The first ionization potential is 589 kJ/mol for Er, 1007 kJ/mol for Hg, 2372 kJ/mol for He and 1008 kJ/mol for I.